3R-tantalum(IV) selenide, at 6 GPa by BEEF-vdW -> lowest optical phonon at the zone centre (negative if imaginary) 142.8 cm⁻¹
PdAg4Au4 (space group I4/mmm) by DFT (r2SCAN) -> reflectance (450 nm) 50 %, reflectance (550 nm) 68 %, reflectance (633 nm) 70 %, reflectance (650 nm) 72 %
YAlCu<sub>2</sub>O<sub>2</sub>Se<sub>2</sub> (space group #99) by DFT (r2SCAN) -> formation energy -1.72 eV per atom
GaLuO<sub>3</sub> (space group #10) by AM05 (remark: doubtful) -> hole mass (harmonic mean over directions) 2.337 m_e
Mn<sub>3</sub>Pt<sub>4</sub>Au (space group #47) by DFT (r2SCAN) -> plasma frequency 4.38 eV, rms Fermi velocity 6.86 ×10⁵ m/s, resistivity times mean free path 18.8 ×10⁻¹⁶ Ω m², lowest plasma frequency 3.88 eV, highest plasma frequency 5.04 eV, resistivity times mean free path along best axis 14.8 ×10⁻¹⁶ Ω m²
TaCoRu<sub>2</sub> (space group #123) by DFT (r2SCAN) -> electrons per atom (filled shells, Ta 5d) 3.9, band centre from the Fermi level (filled shells, Ta 5d) -3.06 eV, electrons per atom (filled shells, Co 3d) 7.7, band centre from the Fermi level (filled shells, Co 3d) -2.20 eV, electrons per atom (filled shells, Ru 4d) 7.3, band centre from the Fermi level (filled shells, Ru 4d) -2.79 eV
La<sub>2</sub>O<sub>3</sub>(0001) [P-3m1] on Tl<sub>2</sub>O(0001) [R-3m] by r2SCAN+rVV10 -> work of separation 0.41 J/m², shortest distance across 3.06 Å, interface dipole -0.24 eV
orthorhombic zinc germanium dinitride (space group #33) by HSE06+D3 -> lattice constant a 5.409 Å, lattice constant b 6.385 Å, lattice constant c 5.144 Å; vs experiment: a = 5.45 Å (powder, neutron diffraction, on the paper's own axes)
PdSnSe<sub>4</sub> (space group #12), started as P-1 by rev-vdW-DF2 -> bulk modulus 42 GPa
CaCd<sub>2</sub>P<sub>2</sub> (space group #164), CB electrons by r2SCAN with spin–orbit coupling -> highest power factor over relaxation time (300 K) 16 ×10¹⁰ W/(m K² s), highest power factor over relaxation time (600 K) 54 ×10¹⁰ W/(m K² s), highest power factor over relaxation time (900 K) 95 ×10¹⁰ W/(m K² s)
MgFeAl<sub>2</sub> (space group #63), j: 0.6, double counting: fixed, bands: pbesol, kelvin: 600 by PBEsol+DMFT at 600 K with J = 0.6 eV and a fixed double counting -> magnetic ions' share of the states at the poorer edge of the gap by DMFT, taken as 0 if there is no gap or a wide band sets it 0.00 %
BaInTaO<sub>5</sub> (space group #15) by r2SCAN with spin–orbit coupling -> valence spin splitting 0.00 meV, valence spin splitting coefficient α 0.00 eV Å, conduction spin splitting 0.00 meV, conduction spin splitting coefficient α 0.00 eV Å
BaAg<sub>3</sub>Ga<sub>2</sub> (space group #191) by DFT (r2SCAN) -> width of hyperbolic range 0.00 eV, mean interband ε2 from 800 to 2500 nm 34
C<sub>8</sub>H<sub>8</sub>Br<sub>2</sub>N<sub>4</sub>O<sub>2</sub>Re (space group #15) by r2SCAN+rVV10 -> sizes of spin moments (with spin-orbit coupling, Re) 0.32 μB, net spin moment (with spin-orbit coupling) 0.97 μB per formula unit
Gd3CI3 (space group P21/m), (001) surface, ending in 2 I over Gd, from the bulk band edges by r2SCAN+rVV10 -> surface electron affinity 3.16 eV
Ca<sub>3</sub>BN<sub>3</sub> (space group #123), CB electrons by r2SCAN with spin–orbit coupling (remark: The undoped crystal's own electrons and holes change the coefficient by 10 μV/K or more up to 10¹⁸ per cm³ at 900 K, and the second set's often at heavier doping and lower temperature too. Those values hang on the gap, and on giving electrons and holes the same relaxation time. r2SCAN usually makes a gap too narrow. HSE06 gives these bands a gap of 1.32 eV) -> highest power factor over relaxation time (300 K) 6.9 ×10¹⁰ W/(m K² s), highest power factor over relaxation time (600 K) 20 ×10¹⁰ W/(m K² s), highest power factor over relaxation time (900 K) 34 ×10¹⁰ W/(m K² s)